r2SCAN meta-GGA predicts that the Ce 3d level in ceria (ceric oxide) (Fm-3m, #225) (reference: α-cerium, in space group 225) has an initial state part of the shift of -0.02 eV.
r2SCAN+rVV10 predicts that EuYbI4 (P2/m, #10) has an other spins edge below the valence band top of 0.01 eV and an other spins edge above the conduction band bottom of 0.30 eV.
r2SCAN+rVV10 predicts that K4NpS5 (I4/m, #87) has a sizes of spin moments (with spin-orbit coupling, Np) of 1.52 μB.
WC gives paraelectric PbBi2Ta2O9 a mean electron effective mass of 0.46 m_e.
r2SCAN meta-GGA gives Sr3CuAu3 (C2/m, #12) a formation energy of -0.66 eV/atom.
r2SCAN+rVV10 with HSE06 band edges predicts that Li in an interstitial position in hexagonal boron nitride (under the most favorable growth conditions for the defect) (remark: further charges may be stable; The perfect crystal gains by a distortion that a defect or a carrier set off in another calculation, so it is probably unstable at 0 K, and these numbers are for the undistorted form) has a formation energy with Fermi level in mid gap of 0.03 eV.
r2SCAN meta-GGA predicts that CuAuSbTe (R-3m, #166) has a mean Bader basin volume (Cu) of 14.8 Å³, a mean Bader basin volume (Au) of 23.9 Å³, a mean Bader basin volume (Sb) of 25.2 Å³ and a mean Bader basin volume (Te) of 31.2 Å³.
r2SCAN meta-GGA gives Sr8In2Ga (C2/m) a resistivity times mean free path along worst axis of 199 ×10⁻¹⁶ Ω m² and a spin polarisation of current of 97 %.
r2SCAN+U predicts that Ba3NiRu2O9 (P-3m1, #164) has a shear modulus of 84.3 GPa, a Young's modulus of 213 GPa, a Poisson ratio of 0.27, a density of 6.97 g/cm³, a hydrostatic bulk modulus of 152 GPa and a universal anisotropy index of 0.13.
r2SCAN meta-GGA gives SrMg2FeH8 (P-3m1) a highest polar longitudinal frequency of 1862 cm-1.
As measured, Nb5Ga3 (I4/mcm) has a = 10.301, c = 5.06 Å (diffraction). PBE0 predicts that Nb5Ga3 (I4/mcm, #140) has a lattice constant a of 10.305 Å and a lattice constant c of 5.033 Å.
HSE06 hybrid DFT gives Cs2SrU2S7 (I4/mmm, #139) a theoretical least direct gap of 1.98 eV.
r2SCAN meta-GGA predicts that Mg2FeRh3 (P4/mmm, #123) has a largest spin moment within a sphere of 3.46 μB.
r2SCAN meta-GGA gives gamma-barium metaphosphate (at T = 300 K) an isochoric heat capacity of 1.93 MJ/(m³ K).
r2SCAN meta-GGA predicts that Zn2CrN3 (Cmc21, #36) has a largest atomic moment of 0.94 μB, a magnetisation of 0.17 T, a size of the spin polarisation at Fermi level of 100 % and a lead of parallel spins over the best other order of 18 meV per magnetic atom.
HSE06 hybrid DFT gives Cs3Ta2BiO9 (P-3m1, #164) a volume of 14.3 Å³/atom.
r2SCAN meta-GGA predicts that BaMgSe2 (Cm, #8) has a lattice constant a of 7.249 Å, a lattice constant b of 4.186 Å, a lattice constant c of 7.665 Å, a density of 4.809 g/cm³, a mean distance to the nearest neighbour of 2.926 Å and a mean distance from Se to its 3 nearest neighbours of 2.836 Å.
In the lab, YAlO3 (perovskite, Pnma) shows a formation enthalpy of -1813.4 kJ/mol (298 K). rSCAN predicts that cubic perovskite yttrium monoaluminate (Pm-3m, #221) has a formation energy of -3.60 eV/atom.
r2SCAN meta-GGA predicts that SrCoIn4 (Cmcm, #63) has a volume of 24.0 Å³/atom.
r2SCAN+rVV10 gives LiSO3Cl (lithium chlorosulfate) (C2/m, #12) an energy above hull of 0.0 meV/atom, a cohesive energy of 4.02 eV/atom and a density of 2.12 g/cm³.
DD-r2SCANH with spin-orbit coupling predicts that AlGeS (R-3m, #166) has a theoretical band gap of 1.13 eV.
r2SCAN meta-GGA gives CrTi3(PO4)6 (R3, #146) an elastic constant (C15) of -0.3 GPa.
HSE06+SOC predicts that hole carriers in GeAsTe3 (P-31m, #162) has a highest power factor over relaxation time (300 K) of 13 ×10¹⁰ W/(m K² s), a highest power factor over relaxation time (600 K) of 28 ×10¹⁰ W/(m K² s) and a highest power factor over relaxation time (900 K) of 44 ×10¹⁰ W/(m K² s).
r2SCAN+rVV10 predicts that the CuHgInTe3 (100) surface (Cm, #8) has a surface energy of 0.44 J/m2.